| Crystal | Symmetry | System | Method | Remark | Result | experimental value |
|---|---|---|---|---|---|---|
| cesium potassium iron hydride CsK<sub>2</sub>FeH<sub>6</sub> | I4/mmm | - | r2SCAN shifted to the HSE06 gap | - | direct absorption onset at α = 1 μm⁻¹ 4.34 eV; theoretical offset of the absorption onset above the band gap 1.26 eV; direct absorption onset at α = 10 μm⁻¹ 5.16 eV; linear absorption coefficient (direct transitions, 589 nm) 0.00 per μm; η<sub>max</sub> of an ideal 0.5 μm thick solar cell (direct transitions only) 0.1 % | - |
| zirconium bromide ZrBr | R-3m | hole transport | HSE06 + SOC | - | maximum power factor divided by relaxation time at 300 K 6.9 ×10¹⁰ W/(m K² s); maximum power factor divided by relaxation time at 600 K 9.2 ×10¹⁰ W/(m K² s); maximum power factor divided by relaxation time at 900 K 9.5 ×10¹⁰ W/(m K² s) | - |
| rubidium silver platinum fluoride RbAgPtF<sub>6</sub> | P312 | O incorporated on the F sublattice, 16.7% O doping | PBEsol | - | total spin magnetic moment of the cell 1 Bohr magnetons; max. atomic spin moment m<sub>s</sub> 0.378 Bohr magnetons | - |
| silver barium niobium oxide Ag<sub>2</sub>BaNb<sub>2</sub>O<sub>7</sub> | I4/mmm | - | evGW0@PBEsol | - | theoretical energy band gap 2.29 eV | - |
| CaMoO3 | Pnma | bands: r2scan, kelvin: 600 | r2SCAN+DMFT on the frontier bands at 600 K, paramagnetic | - | frontier-band DMFT gap in the paramagnetic phase 0.0 eV | - |
| Ni(001) on In2O3(0001) (corundum structure) | - | - | r2SCAN+rVV10 with HSE06 band edges | - | n-type Schottky barrier height -0.545 eV | - |
| Y-Ir-Cu-Al compound Y<sub>3</sub>IrCu<sub>2</sub>Al<sub>3</sub> | P-62m | - | r2SCAN | - | Ir–Al nearest-neighbor distance 2.62 Å; Cu–Al nearest-neighbor distance 2.75 Å; Y–Ir nearest-neighbor distance 2.91 Å | - |
| V-Cr-Mn compound V<sub>2</sub>CrMn | P4/mmm | - | r2SCAN + SOC | - | total spin magnetisation (μ₀M_spin) 0.15 T | - |
| CsTmZnTe3 | Cmcm | V on Zn's site, in the growth that favours it most | r2SCAN+rVV10 with HSE06 band edges | - | formation energy ΔE<sub>f</sub> with the Fermi level at the center of the bandgap 0.72 eV | - |
| Ti-Ta-W compound TiTaW<sub>4</sub> | Cmmm | - | r2SCAN | - | Ti 3d PDOS per atom integrated over occupied states 2.8; occupied Ti 3d band center relative to the Fermi level -1.57 eV; Ta 5d PDOS per atom integrated over occupied states 4.0; occupied Ta 5d band center relative to the Fermi level -2.19 eV; W 5d PDOS per atom integrated over occupied states 5.0; occupied W 5d band center relative to the Fermi level -2.25 eV | - |
| Cd2GeO4 | Pbam | - | r2SCAN | - | ρ 7.391 g/cm^3; mean nearest-neighbor separation 2.018 Å; length of lattice vector a 5.525 Å; lattice parameter b 9.689 Å; unit-cell edge length c 3.034 Å; mean bond length between the Ge site and its 6 nearest neighbours 1.944 Å | Cd2GeO4 (olivine, Pnma): density = 6.4 g/cm³ (direct density measurement) |
| Sc-Rh-Al compound Sc<sub>3</sub>Rh<sub>4</sub>Al | R-3m | - | r2SCAN | - | intraband plasma frequency 2.51 eV; square root of the mean-square Fermi velocity 4.72 ×10⁵ m/s; interconnect figure of merit ρλ 39.8 ×10⁻¹⁶ Ω m²; plasma frequency along the direction where it is lowest 2.46 eV; maximum plasma frequency 2.59 eV; ρλ product along the best axis 38.3 ×10⁻¹⁶ Ω m² | - |
| Sc-Ir-Ag-Zn compound Sc<sub>4</sub>IrAg<sub>2</sub>Zn | R-3m | under 4 GPa | HSE06 | - | density of electronic states g(E) within roughly 0.2 eV on either side of the Fermi level 0.529 states/eV per atom | - |
| lutetium silver chloride LuAg<sub>3</sub>Cl<sub>6</sub> | R-3 | - | r2SCAN+rVV10 | - | energy separation between the two highest valence bands 0.00 eV | - |
| La<sub>2</sub>GeBi | Cmcm | - | r2SCAN+rVV10 | - | imaginary dielectric function ε<sub>2</sub> (interband only) at 0.5 eV 20; imaginary dielectric function ε<sub>2</sub> (interband only) at 0.75 eV 18; imaginary dielectric function ε<sub>2</sub> (interband only) at 1 eV 16; imaginary dielectric function ε<sub>2</sub> (interband only) at 1.25 eV 11; imaginary dielectric function ε<sub>2</sub> (interband only) at 1.5 eV 12; imaginary dielectric function ε<sub>2</sub> (interband only) at 2 eV 14 | - |
| cesium gadolinium oxide CsGdO<sub>2</sub> | R-3m | - | r2SCAN | - | conduction-band density-of-states effective mass 1.2 m_e; 300 K effective density of conduction-band states N<sub>C</sub> 3.3e+19 per cm³; energy offset of the next same-spin conduction band 0.29 eV; valence-band hole effective mass 6.5 m_e; density of states effective mass of holes 8.4 m_e; effective DOS N<sub>v</sub> (T = 300 K) 6.1e+20 per cm³ | - |
| wurtzite BeTe | P63mc | Fe on Be's site, in the growth that favours it most | r2SCAN with HSE06 band edges | - | formation energy ΔE<sub>f</sub> with the Fermi level at the center of the bandgap 0.71 eV | - |
| zinc indium gallium oxide Zn<sub>3</sub>InGaO<sub>6</sub> | R3m | Sn incorporated on the In sublattice | HSE06 | - | (0/+1) thermodynamic transition level above the valence band edge 2.77 eV; (0/+1) thermodynamic transition level below the conduction band edge 0.03 eV | - |
| ε-TaN | P-62m | - | HSE06 + SOC | - | σ<sub>a</sub>/τ (undoped, 300 K) 220 ×10¹⁸ per Ω m s; σ<sub>a</sub>/τ (undoped, 600 K) 220 ×10¹⁸ per Ω m s; σ<sub>a</sub>/τ (undoped, 900 K) 220 ×10¹⁸ per Ω m s; intrinsic electrical conductivity in the c direction divided by the relaxation time at 300 K 200 ×10¹⁸ per Ω m s; intrinsic electrical conductivity in the c direction divided by the relaxation time at 600 K 210 ×10¹⁸ per Ω m s; intrinsic electrical conductivity in the c direction divided by the relaxation time at 900 K 210 ×10¹⁸ per Ω m s | - |
| MgCdTe2 | P4/mmm | - | vdW-DF3-opt2 | - | wavenumber of the lowest-lying optical phonon at the Brillouin zone centre (negative if imaginary) 38.61 cm^-1 | - |
| scheelite-type LuVO<sub>4</sub> | - | - | r2SCAN | - | average volume per atom 11.4 Å³/atom | LuVO4 (I41/amd): volume = 12.80 Å³/atom (298 K, diffraction) |
| Na-Mg-Bi compound NaMg<sub>4</sub>Bi<sub>3</sub> | R-3m | - | r2SCAN+rVV10 | - | conduction-band density-of-states effective mass 0.074 m_e; 300 K effective density of conduction-band states N<sub>C</sub> 5e+17 per cm³; energy separation between the two lowest conduction bands 0.70 eV; valence-band hole effective mass 0.72 m_e; density of states effective mass of holes 1.3 m_e; effective DOS N<sub>v</sub> (T = 300 K) 3.6e+19 per cm³ | - |
| La2PdGa12 | P4/nbm | - | r2SCAN | - | L* value 81; a* coordinate in CIELAB color space 1; CIE 1976 b* coordinate -2; CIE 1976 a,b chroma 2 | - |
| HfTiNiSi2 | I-4m2 | Zr substituting for Hf, 1 in 5 | vdW-DF2 | - | substitution energy -0.39 eV | - |
| NaCrP<sub>2</sub>S<sub>7</sub> | C2 | - | r2SCAN | - | magnitude of the Cr quadrupole coupling constant 4.56 MHz; highest ν<sub>NQR</sub>(Cr) 2.28 MHz; phosphorus electric field gradient (V<sub>zz</sub>) 2.75 ×10²¹ V/m²; η of the EFG at P 0.36 | - |
| WMo<sub>2</sub>Se<sub>4</sub>S<sub>2</sub> | P3m1 | conduction electrons | r2SCAN + SOC | The undoped crystal's own electrons and holes change the coefficient by 10 μV/K or more up to 10¹⁸ per cm³ at 900 K, and the second set's often at heavier doping and lower temperature too. Those values hang on the gap, and on giving electrons and holes the same relaxation time. r2SCAN usually makes a gap too narrow. HSE06 gives these bands a gap of 1.13 eV | 300 K Seebeck coefficient when doped to 1e+18 carriers per cubic centimeter -464 uV/K; 300 K Seebeck coefficient when doped to 1e+19 carriers per cubic centimeter -266 uV/K; 300 K Seebeck coefficient when doped to 1e+20 carriers per cubic centimeter -82 uV/K; 300 K Seebeck coefficient when doped to 1e+21 carriers per cubic centimeter -42 uV/K | - |
| Sc<sub>6</sub>P<sub>5</sub>Cl | C2/m | - | r2SCAN | - | imaginary dielectric function ε<sub>2</sub> (interband only) at 0.5 eV 8.1; imaginary dielectric function ε<sub>2</sub> (interband only) at 0.75 eV 4.5; imaginary dielectric function ε<sub>2</sub> (interband only) at 1 eV 3.0; imaginary dielectric function ε<sub>2</sub> (interband only) at 1.25 eV 2.1; imaginary dielectric function ε<sub>2</sub> (interband only) at 1.5 eV 2.4; imaginary dielectric function ε<sub>2</sub> (interband only) at 2 eV 7.6 | - |
| Heusler Ir<sub>2</sub>MnGa | - | Ga–Mn exchange defect, charge: 0 | r2SCAN | - | energy cost of swapping two nearby atoms 0.36 eV | - |
| Zn-Al compound Zn<sub>5</sub>Al<sub>4</sub> | I4/mmm | - | r2SCAN | - | intraband plasma frequency 10.73 eV; square root of the mean-square Fermi velocity 15.5 ×10⁵ m/s; interconnect figure of merit ρλ 6.85 ×10⁻¹⁶ Ω m²; plasma frequency along the direction where it is lowest 10.46 eV; maximum plasma frequency 11.25 eV; ρλ product along the best axis 6.24 ×10⁻¹⁶ Ω m² | - |
| magnesium lead phosphide MgPbP<sub>2</sub> | I-42d | uniaxially strained by +0.8% along [001] | r2SCAN | - | electron effective mass 0.10 m_e | - |
| Li<sub>4</sub>Ti<sub>3</sub>V<sub>3</sub>Sb<sub>2</sub>O<sub>16</sub> | P1 | - | r2SCAN+U | - | Sb 5p PDOS per atom integrated over occupied states 1.4; barycentre of the filled part of the Sb 5p band referenced to the valence band edge E<sub>v</sub> -5.15 eV; O 2p PDOS per atom integrated over occupied states 5.0; barycentre of the filled part of the O 2p band referenced to the valence band edge E<sub>v</sub> -4.19 eV | - |
| single-layer PdSe<sub>2</sub>/As(0001) interface | - | - | r2SCAN+rVV10 with HSE06 band edges | this method failed a lab check: a barrier's change between two contacts, against spectra | n-type Schottky barrier height 0.852 eV; p-type Schottky barrier height 1.393 eV | - |